Computed values

At the r2SCAN meta-GGA level, wurtzite-derived Mg2SbN3 [Cmc21] shows a square root of the per-axis mean-square displacement (MSD) of Mg at 298 K of 0.076 Å, a square root of the per-axis mean-square displacement (MSD) of Sb at 298 K of 0.060 Å and a square root of the per-axis mean-square displacement (MSD) of N at 298 K of 0.074 Å. At the r2SCAN meta-GGA level, Sr2Au4Zn3Bi [P-4m2] shows a Sr-4d N(EF) per eV per Sr atom of 0.51, an Au-5d N(EF) per eV per Au atom of 0.066, a Zn-3d N(EF) per eV per Zn atom of 0.005, a Bi-6s N(EF) per eV per Bi atom of 0.046 and a Bi-6p N(EF) per eV per Bi atom of 0.47. According to DFT (PBEsol), Cd2MgSe2Te [P3m1] has an average volume per atom of 29.7 A^3/atom. In experiments on SrHfO3 (Pnma), the formation enthalpy is -1784 kJ/mol (298 K, Kubaschewski's thermochemical tables). In experiments on SrHfO3 (perovskite), the density is 7.74 g/cm³ (from unit-cell volume). At the r2SCAN meta-GGA level, tetragonal SrHfO3 [I4/mcm] shows a ΔE_hull of 7 meV atom⁻¹, a cohesive energy of 6.98 eV/atom, a ρ_calc of 7.63 g cm⁻³ and an E_form (SOC) of -3.643 eV/atom. According to r2SCAN meta-GGA, Y3Ni4Ge4 [Immm] has an average energy of a set of vacancies of 1.74 eV. According to HSE06+D3, Tl2MnTe2 [R-3m] has a calculated band-gap energy of 0.00 eV. At the r2SCAN meta-GGA level, Mg3Rh3Bi [R-3m] shows a Vzz(Bi) of 15.6 ×10²¹ V/m², an asymmetry parameter of the electric field gradient at Bi of 0.00, a Bi quadrupolar coupling constant CQ (absolute value) of 159 MHz and a maximum bismuth nuclear quadrupole resonance (NQR) frequency of 26.5 MHz. At the r2SCAN meta-GGA level, BaAg2GaGe [P4/nmm] shows a Vzz(Ba) of 3.39 ×10²¹ V/m², an asymmetry parameter of the electric field gradient at Ba of 0.00, a Ba quadrupolar coupling constant CQ (absolute value) of 19.3 MHz, a maximum barium nuclear quadrupole resonance (NQR) frequency of 9.67 MHz, a Vzz(Ga) of -2.52 ×10²¹ V/m² and an asymmetry parameter of the electric field gradient at Ga of 0.00. According to r²SCAN+rVV10, KTl2YCl6 [P21/c] has an average K Bader charge of 0.86 e, an average Tl Bader charge of 0.76 e, an average Y Bader charge of 2.18 e and an average Cl Bader charge of -0.76 e. At the r²SCAN with HSE06 band edges level, the Ga_Na defect in Na2Ga2GeO6 [C2/m] (at the chemical potential limit most favorable to the defect) (remark: further charges may be stable) shows a charge-state +2 formation energy (EF at the VB maximum) of -3.93 eV and a charge-state 0 formation energy (EF at the VB maximum) of 2.83 eV. According to r2SCAN meta-GGA, Sr2RhCu2 [Immm] has an average Sr Bader charge of 1.25 e, an average Rh Bader charge of -1.33 e and an average Cu Bader charge of -0.59 e. At the r2SCAN meta-GGA level, Mn (manganese metal) [Im-3m] shows a ħω_p of 5.94 eV, a vF,rms of 5.36 ×10⁵ m/s and a ρλ of 7.68 ×10⁻¹⁶ Ω m². At the r²SCAN+rVV10 with HSE06 band edges level, Si on Cu's site in stannite Cu2HgSiTe4 [I-42m] shows a full width at half maximum of the emission band at 300 K for electron capture at charge +3 of 0.27 eV. According to r2SCAN meta-GGA, BiCdO3 [R3] has a mean Bi on-site force constant of 295 N/m, a mean Cd on-site force constant of 119 N/m and a mean O on-site force constant of 135 N/m. According to r²SCAN+U+rVV10, VMoO5 (vanadyl molybdate) [Cm] has a ΔE_hull of 42 meV atom⁻¹ and a ρ_calc of 4.18 g cm⁻³. According to r2SCAN meta-GGA, hexagonal molybdenum phosphide has a square root of the per-axis mean-square displacement (MSD) of Mo at 298 K of 0.049 Å and a square root of the per-axis mean-square displacement (MSD) of P at 298 K of 0.057 Å. At the r2SCAN meta-GGA level, Co2PdPtGe2 [P4mm] shows a formation energy from the elements of -0.20 eV/atom. According to r2SCAN meta-GGA, Zn4In2O7 [P63/mmc] (remark: without LO-TO splitting) has a maximum zone-center phonon frequency (no LO-TO splitting) of 736 1/cm. At the r²SCAN + SOC level, ReNCl4 (rhenium nitride tetrachloride) [I4] (remark: The undoped crystal's own electrons and holes change the coefficient by 10 μV/K or more up to 10¹⁹ per cm³ at 900 K, and the second set's often at heavier doping and lower temperature too. Those values hang on the gap, and on giving electrons and holes the same relaxation time. r2SCAN usually makes a gap too narrow. HSE06 gives these bands a gap of 1.87 eV) shows an intrinsic a-axis thermopower at 900 K of 8 μV K⁻¹ and a Seebeck coefficient Sc of the undoped material at 900 K of 189 μV K⁻¹. According to r2SCAN meta-GGA, Y7Te [Cmcm] has a d ln μ/d ln V of the magnetic moment μ of 1.08 and a bulk modulus under hydrostatic loading of 45.6 GPa. At the r2SCAN meta-GGA level, ScTiRh6 [P4/mmm] shows a Vzz(Sc) of 0.18 ×10²¹ V/m², an asymmetry parameter of the electric field gradient at Sc of 0.00, a Sc quadrupolar coupling constant CQ (absolute value) of 0.949 MHz, a maximum scandium nuclear quadrupole resonance (NQR) frequency of 0.203 MHz, a Vzz(Ti) of -0.08 ×10²¹ V/m² and an asymmetry parameter of the electric field gradient at Ti of 0.00. According to r2SCAN meta-GGA, the (111) surface of MnB [Cmcm] (ending in B over Mn) has a surface relaxation Δz of the outer B atoms (relative to the slab center, outward positive) of -0.06 Å. According to r²SCAN with HSE06 band edges, YNi on ZnSe(001) (remark: this method failed its lab check) has an n-type Schottky barrier of 0.63 eV and a p-type Schottky barrier of 1.66 eV. According to r²SCAN+rVV10, MgGaTe3 [P21/m] has an elastic constant C11 of 60.7 GPa, an elastic constant C12 of 33.6 GPa, an elastic constant C13 of 8.5 GPa, an elastic constant C22 of 56.9 GPa, an elastic constant C23 of 8.1 GPa and an elastic constant C33 of 48.4 GPa. According to HSE06 hybrid DFT, In2Ge2O7 (indium germanate) [Fd-3m] has a length of lattice vector a of 9.718 Å, a ρ_calc of 7.047 g cm⁻³, an avg. NN distance rNN of 1.942 Å and an average distance between In and its 2 nearest neighbours of 2.104 Å. At the r2SCAN meta-GGA level, Ag2Au2Zn7 [C2/m] shows an imaginary dielectric function ε2 (interband only) at 0.5 eV of 95, an imaginary dielectric function ε2 (interband only) at 0.75 eV of 44, an imaginary dielectric function ε2 (interband only) at 1 eV of 26, an imaginary dielectric function ε2 (interband only) at 1.25 eV of 25, an imaginary dielectric function ε2 (interband only) at 1.5 eV of 23 and an imaginary dielectric function ε2 (interband only) at 2 eV of 17. According to r2SCAN meta-GGA, Cu2BeGeS4 [I-4] has a formation energy from the elements of -0.62 eV/atom. At the r2SCAN meta-GGA level, RhInSn [F-43m] shows a Rh-4d N(EF) per eV per Rh atom of 0.52, an In-5s N(EF) per eV per In atom of 0.062, an In-5p N(EF) per eV per In atom of 0.30, a Sn-5s N(EF) per eV per Sn atom of 0.066 and a Sn-5p N(EF) per eV per Sn atom of 0.40. According to r²SCAN + SOC, conduction-band electrons in SrSnOTe [Pnma] has a Seebeck coefficient S at T = 900 K and doping concentration 1e+18 cm⁻³ of -710 μV K⁻¹, a Seebeck coefficient S at T = 900 K and doping concentration 1e+19 cm⁻³ of -521 μV K⁻¹, a Seebeck coefficient S at T = 900 K and doping concentration 1e+20 cm⁻³ of -325 μV K⁻¹ and a Seebeck coefficient S at T = 900 K and doping concentration 1e+21 cm⁻³ of -146 μV K⁻¹. According to r2SCAN meta-GGA, Ba2Cu7(AsO4)6 [P-1] has a mean Ba on-site force constant of 108 N/m, a mean Cu on-site force constant of 186 N/m, a mean As on-site force constant of 735 N/m and a mean O on-site force constant of 256 N/m. According to r²SCAN+rVV10, MnCrS4 [C2/m] has a σ_abs/V for a small spherical nanoparticle in water at λ = 400–700 nm of 13 μm²/μm³ and a σ_abs/V for a small spherical nanoparticle in water at λ = 700–1350 nm of 8.4 μm²/μm³. According to AM05, LiAgGa2S4 [I-42m] has a me* of 0.24 m₀.